Calculations on orthorhombic copper germanium selenide with r2SCAN yield an elastic constant (C44) of 41.9 GPa, an elastic constant (C55) of 40.0 GPa and an elastic constant (C66) of 19.3 GPa.

With PBEsol, we obtain for HfZrTiN3 (P3m1) a lowest optical phonon at the zone centre (negative if imaginary) of 130.2 cm⁻¹, a resistivity from phonons at 300 K (in the basal plane) of 17.35 μΩ cm, a resistivity from phonons at 300 K (along c) of 16.61 μΩ cm, an electron-phonon coupling constant λ of 0.694 and an electrons' mean free path at 300 K of 4.848 nm.

With r2SCAN, we obtain for Mg4PdAl (I422) a colour CIELAB (L*) of 89, a colour CIELAB (a*) of 1, a colour CIELAB (b*) of 3 and a colour CIELAB (C*) of 3.

Calculations on BaAg2(CO3)2 (P-3) with r²SCAN+rVV10 yield an electrons per atom (filled shells, Ag 4d) of 9.9, a band centre from the valence band top (filled shells, Ag 4d) of -1.78 eV, an electrons per atom (filled shells, Ba 5p) of 5.9, a band centre from the valence band top (filled shells, Ba 5p) of -11.10 eV, an electrons per atom (filled shells, C 2p) of 1.4 and a band centre from the valence band top (filled shells, C 2p) of -6.48 eV.

Calculations on Al (aluminium) with r²SCAN+D3 yield a volume of 15.6 Å³/atom. When it is measured, the volume is 16.60 Å³/atom (diffraction).

Calculations on Sr2Pd2FeRuGe4 (C222) with optB86b-vdW yield a volume of 19.0 Å³/atom.

With r2SCAN, we obtain for Ta4AlC3 (P63/mmc) a shear modulus of 159 GPa and a Young's modulus of 393 GPa. Measurements on it find a shear modulus of 132 GPa and a Young's modulus of 324 GPa.

Calculations on Co5Pt4Ni (P3m1) with PBEsol yield a volume of 12.6 Å³/atom.

With r2SCAN, we obtain for CsOsIrP2 (I-4m2) a states at Fermi level with spin-orbit coupling of 0.25 per eV per atom.

Calculations on the (100) surface of Mn2Hg5 (P4/mbm) (9.7 Å film) with r²SCAN+rVV10 (remark: doubtful: it includes the strain energy of another functional's geometry) yield a surface energy of 0.78 J/m2.

With r²SCAN shifted to the HSE06 gap, we obtain for MgZrRhIn (F-43m) a direct absorption at 589 nm of 61 per μm and an efficiency of an ideal solar cell 0.5 μm thick by direct absorption of 10.3 %.

With HSE06 with spin-orbit coupling where it matters, over all directions, we obtain for In2AlN3 (Cmc21) an electron effective mass of 0.19 m_e.

With r²SCAN+rVV10, we obtain for Tl2UGeTe4 (P2/m) an electron mass (along b) of 3.1 m_e, an electron mass (at 20° from c) of 4.2 m_e and an electron mass (at 20° from the normal to the bc plane) of 33 m_e.

With r2SCAN, we obtain for YbMn2Si2 (I4/mmm) a permittivity at 633 nm (ε1) of 16 and a permittivity at 633 nm (ε2) of 21.

With r2SCAN, we obtain for TaCu3 (Pm-3m) a lowest optical phonon at the zone centre (negative if imaginary) of 112.7 cm⁻¹.

With PBEsol, we obtain for Ca2SnTe3 (Immm) (under uniaxial strain of +2% in the [010] direction, other dimensions fixed) (remark: doubtful) a mean electronic relative permittivity of 11.97 and a long-wavelength refractive index (mean over directions) of 3.460.

With r2SCAN, we obtain for Sc5CoIn4 (P4/mmm) an elastic constant (C11) of 113 GPa, an elastic constant (C12) of 51.0 GPa, an elastic constant (C13) of 64.9 GPa, an elastic constant (C33) of 98.0 GPa, an elastic constant (C44) of 64.1 GPa and an elastic constant (C66) of 55.4 GPa.

With PBEsol+D3(BJ), we obtain for CaCdC4N4S4 (C2) a hole mass (harmonic mean over directions) of 1.956 m_e.

Calculations on Fe2VS4 (P-1) with r2SCAN yield a largest spin moment within a sphere of 3.42 μB.

With r²SCAN+rVV10, we obtain for K2RaSnTe4 (I-42m) an electron effective mass of 0.41 m_e.

Calculations on FeRhPt2 (Cmmm) with r2SCAN yield a field gradient Vzz (Fe) of -3.30 ×10²¹ V/m² and a field gradient Vzz (Rh) of 1.94 ×10²¹ V/m².

Calculations on the (001) surface of CrRh2 (I41/amd) (22.6 Å film) with r2SCAN (remark: doubtful) yield a theoretical band gap of 0.00 eV.

Calculations on V3Se2 (I4/mmm) with PBEsol+DMFT at 600 K with a fixed double counting yield a magnetic ions' share of the states at the poorer edge of the gap by DMFT, taken as 0 if there is no gap or a wide band sets it of 0.00 %.

Calculations on Ca2CoH5 (I4mm) with r²SCAN with spin–orbit coupling yield a r2SCAN gap with the coupling of 0.48 eV.

Calculations on Fe5Ir7 (Cmmm) with PBEsol (remark: not the ground state) yield a volume of 12.7 Å³/atom.

With r²SCAN+rVV10, we obtain for LaMgBi2 (P4/nmm) a band centre from the Fermi level (filled shells, Bi 6p) of -2.95 eV.

With r2SCAN, we obtain for Ag6MnCl12 (R-3) a magnon bandwidth of 55 meV.

Calculations on TaIrSi (F-43m) (-1.5% (001) biaxial strain) with PET-MAD-S 1.6 (machine-learned potential) yield a volume of 17.2 Å³/atom. Measurements on unstrained TaIrSi (Pnma) find a volume of 14.64 Å³/atom (diffraction).

With r2SCAN, we obtain for Y3Al5 (Cmcm) a plasma frequency of 3.29 eV, a rms Fermi velocity of 4.26 ×10⁵ m/s, a resistivity times mean free path of 20.2 ×10⁻¹⁶ Ω m², a lowest plasma frequency of 2.66 eV, a highest plasma frequency of 3.82 eV and a resistivity times mean free path along best axis of 15.7 ×10⁻¹⁶ Ω m².

Calculations on K3Co2Cl8 (P-1) with r²SCAN+U+rVV10 yield a nearest neighbours (Co–Cl) of 2.21 Å and a nearest neighbours (K–Cl) of 3.02 Å.

With r2SCAN, we obtain for Ba3YNb2O9 (P-3m1) a nearest neighbours (Nb–O) of 1.97 Å, a nearest neighbours (Y–O) of 2.23 Å and a nearest neighbours (Ba–O) of 2.93 Å.

Calculations on Cs2PtCl2Br2 (Pmm2) with HSE06 yield a lowest optical phonon at the zone centre (negative if imaginary) of 46.61 cm⁻¹.